{"formula": "LiGdO2", "sg": "Pnma", "xc": "DFT-r2SCAN", "maximum local magnetic moment [μB]": 6.83, "saturation magnetic polarisation Js [T]": 0.00, "energy gain of the FM state over the most stable alternative spin configuration [meV per magnetic atom]": -3}
{"formula": "S₄Sc₂Th", "sg": "C2/m", "xc": "DFT-r2SCAN", "elastic shear modulus [GPa]": 43, "Young's modulus E [GPa]": 108}
{"formula": "BaNaPo₃", "sg": "Cmcm", "case": "ISPIN = 1", "xc": "r2SCAN+rVV10", "enthalpy of formation [eV per atom]": -0.96}
{"formula": "Mg(CN)2", "sg": "P-43m", "xc": "DFT-PBE", "enthalpy of formation [eV per atom]": -0.09}
{"formula": "B3N2As", "sg": "I-4m2", "case": "-3% uniaxial strain along [100], other dimensions held", "xc": "DFT-PBEsol", "average nearest-neighbour interatomic distance [Å]": 1.670, "shortest center-to-vertex distance in the As coordination polyhedron [Å]": 1.936, "largest As–ligand distance in the first coordination shell [Å]": 1.952}
{"formula": "F₆HgPb₂", "sg": "P6̄2m", "xc": "DFT-r2SCAN", "net spin moment [μB/atom]": 0.00}
{"formula": "NbS2", "case": "sheet", "xc": "DFT (LDA)", "remark": "doubtful: it includes the strain energy of another functional's geometry", "enthalpy of formation [eV per atom]": -1.14}
{"formula": "BaGe₃", "sg": "Pm3̄m", "xc": "DFT-PBEsol", "net spin moment [μB/atom]": 0.00}
{"formula": "ZnAl2O4 spinel", "sg": "Fd-3m", "case": "at 3 GPa", "xc": "rigid-ion Morse (force field)", "atomic volume [Å^3/atom]": 9.2, "observed": "ZnAl2O4 (Fd-3m) at ambient pressure: volume = 9.46 Å³/atom (diffraction)"}
{"formula": "CoGe₂Mn₂", "sg": "P6̄m2", "xc": "DFT-r2SCAN", "density ρ [g/cc]": 7.14, "E_coh [eV per atom]": 3.95, "DOS at the Fermi level [per eV per atom]": 0.412}
{"formula": "scheelite-type hafnium(IV) silicate", "sg": "I4₁/a", "xc": "DFT-r2SCAN", "elastic shear modulus [GPa]": 123, "Young's modulus E [GPa]": 318, "observed": "HfSiO4 (I41/amd): Young's modulus = 297 GPa (powder, nanoindentation)"}
{"formula": "hexagonal trisodium bismuthide", "sg": "P6₃/mmc", "xc": "DFT-r2SCAN", "atomic volume [Å^3/atom]": 30.7}
{"formula": "B₄SnTi₂V", "sg": "P6̄m2", "xc": "DFT-r2SCAN", "elastic shear modulus [GPa]": 155, "Young's modulus E [GPa]": 369}
{"formula": "sodium monosulfide (Na₂S)", "sg": "P6₃/mmc", "xc": "DFT-HSE06", "theoretical VBM–CBM gap [eV]": 2.80}
{"formula": "Ge₂HfSn", "sg": "R3m", "xc": "DFT-PBE", "cell parameter a [Å]": 4.346, "c-axis length [Å]": 21.64}
{"formula": "Tl2BeSiTe4", "sg": "I-42m", "xc": "DFT-HSE06", "theoretical minimum vertical gap between the valence and conduction bands [eV]": 0.81}